Calculated properties

At the PBEsol+DMFT level, In4CuO7 (C2/m) (at 4 GPa) shows a Sommerfeld coefficient γ of 4.20 mJ/(mol K²).
At the PBEsol+DMFT level, TiNbC (R3m) shows a Sommerfeld coefficient γ of 5.652 mJ/(mol K²).
According to PBEsol+DMFT, orthorhombic FeCoGe4 (Cmmm) has a Sommerfeld coefficient γ of 12.390 mJ/(mol K²).
At the PBEsol+DMFT level, HfRuRhIn (P42/mmc) shows a Sommerfeld coefficient γ of 2.228 mJ/(mol K²).
According to PBEsol+DMFT, tetragonal dichromium boride (Cr2B) (I4/mcm) has a Sommerfeld coefficient γ of 8.199 mJ/(mol K²). As measured, Cr2B (Fddd) has a Sommerfeld coefficient of 11.1 mJ/(mol K²) (from 2 to 10 K, from the heat capacity, on a polycrystal).
According to PBEsol+DMFT, Co3AgCu3 (Cm) has a Sommerfeld coefficient γ of 66.157 mJ/(mol K²).
According to PBEsol+DMFT, monoclinic Ti3Co3NiPtAl2 (Cm) has a Sommerfeld coefficient γ of 37.25 mJ/(mol K²).
According to PBEsol+DMFT, CaFeRhP2 (F222) (F222 order) has a Sommerfeld coefficient γ of 9.080 mJ/(mol K²).
At the PBEsol+DMFT level, orthorhombic Co6CuAg (Pmm2) shows a Sommerfeld coefficient γ of 291.04 mJ/(mol K²).
At the PBEsol+DMFT level, orthorhombic Ni5Ag3 (Fmmm) (-2.4% [100] uniaxial strain) shows a Sommerfeld coefficient γ of 129.12 mJ/(mol K²).
According to PBEsol+DMFT, rhombohedral Ti2InN (R-3m) has a Sommerfeld coefficient γ of 8.048 mJ/(mol K²).
At the PBEsol+DMFT level, monoclinic TiSn3S4Te4 (C2) shows a Sommerfeld coefficient γ of 8.54 mJ/(mol K²).
At the PBEsol+DMFT level, hexagonal TiPtGe (P63/mmc) shows a Sommerfeld coefficient γ of 7.137 mJ/(mol K²).
At the PBEsol+DMFT level, WVS3Te (P3m1) shows a Sommerfeld coefficient γ of 13.638 mJ/(mol K²).
According to PBEsol+DMFT, tetragonal Ca2CrO4 (I4/mmm) has a Sommerfeld coefficient γ of 37.212 mJ/(mol K²).
At the PBEsol+DMFT level, NiAs-type niobium monosulfide (NbS) (P63/mmc) shows a Sommerfeld coefficient γ of 3.556 mJ/(mol K²).